First-principles data

[r2SCAN+U] Y2CoPa4O14 (C2/m, No. 12): largest atom-resolved magnetic moment = 2.71 μ_B, μ_0M = 0.00 T, FM stabilisation energy against the most favourable competing order = -1.1 meV per magnetic atom
[r2SCAN] CuMgO2 (Pmma): largest atom-resolved magnetic moment = 0.56 μ_B, μ_0M = 0.00 T, FM stabilisation energy against the most favourable competing order = -100 meV per magnetic atom
[r2SCAN+U+rVV10] VMoCl6 (P-62m): largest atom-resolved magnetic moment = 2.08 μ_B, μ_0M = 0.00 T, FM stabilisation energy against the most favourable competing order = -90 meV per magnetic atom
[r2SCAN] LuCo4In (F-43m, No. 216): largest atom-resolved magnetic moment = 1.83 μ_B, μ_0M = 0.87 T, abs((N_↑ − N_↓)/(N_↑ + N_↓)) at E_F = 57 %, FM stabilisation energy against the most favourable competing order = 43 meV per magnetic atom; vs observed: saturation moment per atom 0.5717 μB (single crystal, 5 K, SQUID magnetometry)
[PBE] CrIr (P4/mmm, No. 123): largest atom-resolved magnetic moment = 2.45 μ_B, μ_0M = 0.00 T, abs((N_↑ − N_↓)/(N_↑ + N_↓)) at E_F = 0.0 %, FM stabilisation energy against the most favourable competing order = -31 meV per magnetic atom
[r2SCAN] La2CuSnO6 (P2_1/c, No. 14): largest atom-resolved magnetic moment = 0.54 μ_B, μ_0M = 0.00 T, FM stabilisation energy against the most favourable competing order = -110 meV per magnetic atom
[r2SCAN] TaS2 (P63/mmc) (remark: the magnetic order is undecided): largest atom-resolved magnetic moment = 0.33 μ_B, μ_0M = 0.14 T, abs((N_↑ − N_↓)/(N_↑ + N_↓)) at E_F = 55 %, FM stabilisation energy against the most favourable competing order = 1 meV per magnetic atom
[r2SCAN] MoBO4 (I4_1/amd, No. 141): largest atom-resolved magnetic moment = 0.51 μ_B, μ_0M = 0.00 T, FM stabilisation energy against the most favourable competing order = -77 meV per magnetic atom
[r2SCAN+U] Li2Ni3CoO8 (Cm, No. 8) (remark: the magnetic order is undecided): largest atom-resolved magnetic moment = 2.80 μ_B, μ_0M = 0.27 T
[r2SCAN] iron cobaltite (Co2FeO4) (R-3m, No. 166): largest atom-resolved magnetic moment = 3.51 μ_B, μ_0M = 0.00 T, FM stabilisation energy against the most favourable competing order = -245 meV per magnetic atom; vs observed: Co2FeO4 (spinel, Fd-3m): saturation moment per atom 0.143 μB
[r2SCAN] Li2Cu2O3 (P4/mmm, No. 123): largest atom-resolved magnetic moment = 0.43 μ_B, μ_0M = 0.00 T, abs((N_↑ − N_↓)/(N_↑ + N_↓)) at E_F = 0.0 %, FM stabilisation energy against the most favourable competing order = -28 meV per magnetic atom
[PBE] MnHf(BO3)2 (R-3, No. 148): largest atom-resolved magnetic moment = 4.25 μ_B, μ_0M = 0.00 T, FM stabilisation energy against the most favourable competing order = -3 meV per magnetic atom
[r2SCAN] VNiSb (P6_3/mmc, No. 194): largest atom-resolved magnetic moment = 2.14 μ_B, μ_0M = 0.00 T, abs((N_↑ − N_↓)/(N_↑ + N_↓)) at E_F = 0.0 %, FM stabilisation energy against the most favourable competing order = -161 meV per magnetic atom
[r2SCAN] MnFeSiN3 (Cc, No. 9): largest atom-resolved magnetic moment = 3.59 μ_B
[r2SCAN+U] Li3MnO2F2 (Cmmm, No. 65): largest atom-resolved magnetic moment = 3.31 μ_B, μ_0M = 0.00 T, FM stabilisation energy against the most favourable competing order = -48 meV per magnetic atom
[r2SCAN] CaGdB8 (Cmmm, No. 65): largest atom-resolved magnetic moment = 6.98 μ_B, μ_0M = 0.00 T, abs((N_↑ − N_↓)/(N_↑ + N_↓)) at E_F = 0.0 %, FM stabilisation energy against the most favourable competing order = -13 meV per magnetic atom
[r2SCAN] RbV2HTe2 (P4/mmm, No. 123): largest atom-resolved magnetic moment = 1.86 μ_B, μ_0M = 0.00 T, FM stabilisation energy against the most favourable competing order = -305 meV per magnetic atom
[r2SCAN+U] Sr4MnO5 (R-3m) (remark: the magnetic order is undecided): largest atom-resolved magnetic moment = 4.41 μ_B, μ_0M = 0.37 T, FM stabilisation energy against the most favourable competing order = 0.0 meV per magnetic atom
[r2SCAN] K3Pd4F13 (I4/mmm): largest atom-resolved magnetic moment = 1.19 μ_B, μ_0M = 0.00 T, FM stabilisation energy against the most favourable competing order = -362 meV per magnetic atom
[r2SCAN] K2VCoAs2 (P-4m2, No. 115): largest atom-resolved magnetic moment = 1.86 μ_B, μ_0M = 0.05 T, abs((N_↑ − N_↓)/(N_↑ + N_↓)) at E_F = 69 %, FM stabilisation energy against the most favourable competing order = -55 meV per magnetic atom
[r2SCAN+U] Y5Mo2O12 (C2/m) (remark: the magnetic order is undecided): largest atom-resolved magnetic moment = 0.23 μ_B, μ_0M = 0.05 T, FM stabilisation energy against the most favourable competing order = 0.0 meV per magnetic atom
[r2SCAN] ErMoO4 (P4/nmm, No. 129) (remark: 4f moments left out): largest atom-resolved magnetic moment = 0.35 μ_B, μ_0M = 0.00 T, FM stabilisation energy against the most favourable competing order = -94 meV per magnetic atom
[PBE] NaLiCr2S4 (Imma): largest atom-resolved magnetic moment = 2.80 μ_B, μ_0M = 0.52 T, FM stabilisation energy against the most favourable competing order = 7 meV per magnetic atom
[r2SCAN+U] Li3Cr2O5 (P1, No. 1): largest atom-resolved magnetic moment = 2.36 μ_B, μ_0M = 0.00 T, FM stabilisation energy against the most favourable competing order = -6 meV per magnetic atom